| formula | unit-cell volume [Å³], measured |
|---|---|
| As (A7, R-3m, 6 atoms per cell, hexagonal axes) | 127.9 |
| Nb3S4 (hexagonal, P63/m, 14 atoms per cell) | 268.3 |
| MnSb2 (Pnnm, Z = 2, single crystal, 295 K, single-crystal X-ray diffraction) | 137.9 |
| FeSi2 (α, P4/mmm, 3 atoms per cell) | 37.12 |
| C4H11P2O6N (P-1, 48 atoms per cell, 293 K, diffraction) | 420.1 |
| CeOs4Sb12 (filled skutterudite, Im-3, 34 atoms per cell, powder X-ray diffraction) | 805.4 |
| GaN (zincblende, F-43m, 8 atoms per cell, 298 K) | 91.12 |
| CuH4C3SN2Cl2 (P21/c, 52 atoms per cell, 293 K, diffraction) | 681.2 |
| ZnSe (cF8, F-43m, Z = 4) | 181.3 |
| CsC4O3N2H4I (P-1, Z = 2, 293 K, diffraction) | 466.3 |
| Cs2PH5O6 (P21/c, 56 atoms per cell, 100 K, diffraction) | 752.6 |
| As2SO6 (P21212, Z = 2, diffraction) | 254.1 |